First-principles data

formula	space group	case	theory	remark	result	measured
orthorhombic ZnLa	Pmma	-	r2SCAN meta-GGA	-	energy above hull 0.0 meV/atom; cohesive energy 3.03 eV/atom; states at Fermi level 0.99 per eV per atom; unenhanced Sommerfeld coefficient 4.68 mJ/(mol K²); density 6.52 g/cm³	-
orthorhombic ScYSe3	Pnma	-	r2SCAN, harmonic, at constant volume	-	harmonic heat capacity at 298 K by r2SCAN 118.5 J/(mol K)	-
monoclinic K3MoO7P	C2/m	-	r2SCAN meta-GGA	-	isochoric heat capacity (50 K) 60 J/(mol K); isochoric heat capacity (100 K) 124 J/(mol K); isochoric heat capacity (200 K) 188 J/(mol K); isochoric heat capacity (298 K) 223 J/(mol K); isochoric heat capacity (600 K) 270 J/(mol K); isochoric heat capacity (1000 K) 288 J/(mol K)	-
cubic GaCo2Se4	Fd-3m	-	r2SCAN meta-GGA	-	energy above hull 55 meV/atom; cohesive energy 3.62 eV/atom; states at Fermi level 0.26 per eV per atom; unenhanced Sommerfeld coefficient 4.34 mJ/(mol K²); density 6.30 g/cm³	-
tetragonal CoHf4Si	P4/mcc	-	r2SCAN meta-GGA	-	energy above hull 83 meV/atom; cohesive energy 6.26 eV/atom; states at Fermi level 0.97 per eV per atom; unenhanced Sommerfeld coefficient 13.80 mJ/(mol K²); density 12.16 g/cm³; formation energy with spin-orbit coupling -0.456 eV/atom	-
K4U3S10	I4mm	-	r2SCAN+rVV10	-	energy above hull 51 meV/atom; cohesive energy 4.61 eV/atom; states at Fermi level 0.35 per eV per atom; unenhanced Sommerfeld coefficient 13.9 mJ/(mol K²); density 4.09 g/cm³; formation energy with spin-orbit coupling -1.540 eV/atom	-
rhombohedral Mg3SeO6	R-3	-	r2SCAN meta-GGA	-	vibrational entropy (50 K) 3 J/(mol K); vibrational entropy (100 K) 20 J/(mol K); vibrational entropy (200 K) 78 J/(mol K); vibrational entropy (298 K) 139 J/(mol K); vibrational entropy (600 K) 282 J/(mol K); vibrational entropy (1000 K) 402 J/(mol K)	-
orthorhombic ZnSe2O5	Pbcn	-	r2SCAN meta-GGA	-	isochoric heat capacity (50 K) 32.8 J/(mol K); isochoric heat capacity (100 K) 77.6 J/(mol K); isochoric heat capacity (200 K) 128.0 J/(mol K); isochoric heat capacity (298 K) 154.4 J/(mol K); isochoric heat capacity (600 K) 184.8 J/(mol K); isochoric heat capacity (1000 K) 193.6 J/(mol K)	-
tetragonal Rh3MnHf4	P4/mmm	-	r2SCAN meta-GGA	-	energy above hull 44 meV/atom; cohesive energy 6.33 eV/atom; states at Fermi level 0.55 per eV per atom; unenhanced Sommerfeld coefficient 10.40 mJ/(mol K²); density 13.33 g/cm³; formation energy with spin-orbit coupling -0.712 eV/atom	-
La4RhZn3	P4/mmm	-	r2SCAN meta-GGA	-	energy above hull 51 meV/atom; cohesive energy 3.61 eV/atom; states at Fermi level 0.98 per eV per atom; unenhanced Sommerfeld coefficient 18.48 mJ/(mol K²); density 6.93 g/cm³	-
rhombohedral VCrF6	R-3	-	r2SCAN+U	-	isochoric heat capacity (50 K) 20.0 J/(mol K); isochoric heat capacity (100 K) 65.6 J/(mol K); isochoric heat capacity (200 K) 129.6 J/(mol K); isochoric heat capacity (298 K) 160.0 J/(mol K); isochoric heat capacity (600 K) 188.0 J/(mol K); isochoric heat capacity (1000 K) 195.2 J/(mol K)	-
RbRhAs	P4/nmm	-	r2SCAN+rVV10	-	energy above hull 0.0 meV/atom; cohesive energy 3.82 eV/atom; states at Fermi level 0.55 per eV per atom; unenhanced Sommerfeld coefficient 3.87 mJ/(mol K²); density 4.85 g/cm³	-
tetragonal In12GeBi3	P4/mmm	-	r2SCAN meta-GGA	-	energy above hull 106 meV/atom; cohesive energy 2.40 eV/atom; states at Fermi level 0.49 per eV per atom; unenhanced Sommerfeld coefficient 18.4 mJ/(mol K²); density 7.92 g/cm³; formation energy with spin-orbit coupling 0.071 eV/atom	-
A15 V3Ir	Pm-3n	-	PBEsol+DMFT at 600 K with a fixed double counting	-	magnetic ions' share of the states at the poorer edge of the gap by DMFT, taken as 0 if there is no gap or a wide band sets it 0.00 %; electronic heat capacity coefficient by DMFT 7.76 mJ/(mol K²)	-
tetragonal Pd4SO3	I-42m	-	PET-OMAD-S (machine-learned potential)	-	mean linear thermal expansion coefficient at 300 K 6.603 10⁻⁶/K; mean Grüneisen parameter at 300 K 1.029; heat capacity at constant pressure at 300 K 163.60 J/(mol K); entropy at 298.15 K 184.24 J/(mol K)	-
cubic Fe	Fm-3m	-	r2SCAN meta-GGA	doubtful	mean linear thermal expansion coefficient at 300 K 9.223 10⁻⁶/K; mean Grüneisen parameter at 300 K 2.181; heat capacity at constant pressure at 300 K 24.33 J/(mol K)	Fe (Im-3m): linear thermal expansion coefficient = 11.8 10⁻⁶/K (298 K, CRC Handbook value), Grüneisen parameter = 1.59 (298 K); Fe (phase not stated): heat capacity = 25.1 J/(mol K) (average specific heat)
Sc3Ag4	I4/mmm	-	r2SCAN meta-GGA	-	energy above hull 28 meV/atom; cohesive energy 3.62 eV/atom; states at Fermi level 0.43 per eV per atom; unenhanced Sommerfeld coefficient 7.07 mJ/(mol K²); density 6.89 g/cm³	-
orthorhombic Al3NiCa	Pnma	-	r2SCAN meta-GGA	-	energy above hull 16 meV/atom; cohesive energy 3.98 eV/atom; states at Fermi level 0.31 per eV per atom; unenhanced Sommerfeld coefficient 3.70 mJ/(mol K²); density 3.35 g/cm³	-
orthorhombic InAg3Ba4	Pmm2	-	r2SCAN meta-GGA	-	energy above hull 28 meV/atom; cohesive energy 2.71 eV/atom; states at Fermi level 0.62 per eV per atom; unenhanced Sommerfeld coefficient 11.68 mJ/(mol K²); density 5.45 g/cm³	-
tetragonal PdTa	P4/nmm	(001)-plane biaxial strain: +1.5%	PBEsol+DMFT	-	electronic heat capacity coefficient γ 2.318 mJ/(mol K²)	-
cubic GaPtTi6	Pm-3	-	r2SCAN meta-GGA	-	energy above hull 10 meV/atom; cohesive energy 5.09 eV/atom; states at Fermi level 1.07 per eV per atom; unenhanced Sommerfeld coefficient 20.16 mJ/(mol K²); density 7.16 g/cm³; formation energy with spin-orbit coupling -0.515 eV/atom	-
hexagonal NbCs6P4	P6_3mc	-	r2SCAN+rVV10	-	energy above hull 0.0 meV/atom; cohesive energy 2.92 eV/atom; states at Fermi level 0.66 per eV per atom; unenhanced Sommerfeld coefficient 17.2 mJ/(mol K²); density 3.84 g/cm³	-
La3Au4Ge4	C2/m	-	r2SCAN meta-GGA	-	energy above hull 0.0 meV/atom; cohesive energy 4.56 eV/atom; states at Fermi level 0.33 per eV per atom; unenhanced Sommerfeld coefficient 8.6 mJ/(mol K²); density 9.96 g/cm³; formation energy with spin-orbit coupling -0.850 eV/atom	-
amorphous Ge39Sn8Te53	-	-	r2SCAN+rVV10	a learned potential made the glass	vibrational entropy at 300 K 5.60 k_B per atom; zero-point energy 20.1 meV/atom	-
tetragonal Co2Y2LaB2P3	I4/mmm	-	PBEsol+DMFT	-	electronic heat capacity coefficient γ 8.77 mJ/(mol K²)	-
Sr2Cu6Zn3	R-3c	-	r2SCAN meta-GGA	-	energy above hull 59 meV/atom; cohesive energy 2.94 eV/atom; states at Fermi level 0.43 per eV per atom; unenhanced Sommerfeld coefficient 11.0 mJ/(mol K²); density 6.63 g/cm³	-
hexagonal LiBC	P6_3/mmc	-	r2SCAN, harmonic, at constant volume	-	harmonic heat capacity at 298 K by r2SCAN 39.0 J/(mol K)	-
Ba6P3O	Cmc21	-	r2SCAN+rVV10	-	isochoric heat capacity (50 K) 119 J/(mol K); isochoric heat capacity (100 K) 188 J/(mol K); isochoric heat capacity (200 K) 229 J/(mol K); isochoric heat capacity (298 K) 240 J/(mol K); isochoric heat capacity (600 K) 247 J/(mol K); isochoric heat capacity (1000 K) 249 J/(mol K)	-
triclinic (C4H8N10)Cl2·2H2O	P-1	-	r2SCAN+rVV10	-	isochoric heat capacity (50 K) 72 J/(mol K); isochoric heat capacity (100 K) 147 J/(mol K); isochoric heat capacity (200 K) 246 J/(mol K); isochoric heat capacity (298 K) 324 J/(mol K); isochoric heat capacity (600 K) 489 J/(mol K); isochoric heat capacity (1000 K) 594 J/(mol K)	-
orthorhombic TeO3	Pnna	-	r2SCAN meta-GGA	-	vibrational entropy (50 K) 4.4 J/(mol K); vibrational entropy (100 K) 15.2 J/(mol K); vibrational entropy (200 K) 41.6 J/(mol K); vibrational entropy (298 K) 66.0 J/(mol K); vibrational entropy (600 K) 122.8 J/(mol K); vibrational entropy (1000 K) 170.8 J/(mol K)	TeO3 (R-3c): standard entropy = 63.48 J/(mol K) (298 K)
BaBiMgF7	P21/c	-	r2SCAN meta-GGA	-	vibrational entropy (50 K) 34 J/(mol K); vibrational entropy (100 K) 94 J/(mol K); vibrational entropy (200 K) 203 J/(mol K); vibrational entropy (298 K) 286 J/(mol K); vibrational entropy (600 K) 449 J/(mol K); vibrational entropy (1000 K) 573 J/(mol K)	-
trigonal AlNiPdHf	P-3m1	-	PBEsol+DMFT	-	electronic heat capacity coefficient γ 6.016 mJ/(mol K²)	-